Li14ZnNb14O42 (R3) (no spin) was studied in r²SCAN, where its E_form equals -2.71 eV/atom. Within HSE06, MnPtPdCu (F-43m) (remark: not the ground state) is found to have an E_form of -0.53 eV/atom. Within r²SCAN, triclinic TlC4O2F2 (P-1) is found to have an E_form of -0.89 eV/atom. Within r²SCAN, a random mixed crystal of Pt0.508Al0.492 (Fm-3m) is found to have an E_form of -0.78 eV/atom. Within HSE06, YbMnO3 (Pnma) is found to have an E_form of -2.66 eV/atom. hexagonal Zr5TiN6 (P63/mcm) was studied in r²SCAN, where its E_form equals -1.92 eV/atom. Within PET-OMAD-S (machine-learned potential), CsCl-type MgTl is found to have an E_form of -0.09 eV/atom. As measured, MgTl (Pm-3m) has a formation enthalpy of -12 kcal/mol (298 K). rock-salt SrO (Fm-3m) was studied in PET-OMat (a learned potential that was trained on PBE), at its own relaxed structure and not DFT's, where its E_form equals -2.73 eV/atom. Experiment gives it a formation enthalpy of -592 kJ/mol (NaCl type, 298 K). Within r2SCAN+rVV10, BaSO4 (P4/nmm) is found to have an E_form of -2.38 eV/atom. In experiments on BaSO4 (Pnma), the formation enthalpy is -1473.2 kJ/mol (298 K). GaSe (F-43m) was studied in r2SCAN+D3(BJ), where its E_form equals -0.18 eV/atom. As measured, GaSe (P-6m2) has a formation enthalpy of -159 kJ/mol (298 K). Ti3Pd12Ag (P4/mmm) was studied in r²SCAN, where its E_form equals -0.53 eV/atom. Within r²SCAN, monoclinic Mg3UN4 (P2/c) is found to have an E_form of -1.26 eV/atom. Zr3SnGe3 (Immm) (no spin) was studied in r²SCAN, where its E_form equals -0.57 eV/atom. Within OFR2, monoclinic CoP2 (P21/c) is found to have an E_form of -0.60 eV/atom. hexagonal Mg2Al (P63/mmc) was studied in LDA, where its E_form equals 0.07 eV/atom. monoclinic Ti2CoSi2 (C2/m) was studied in r²SCAN, where its E_form equals -0.75 eV/atom.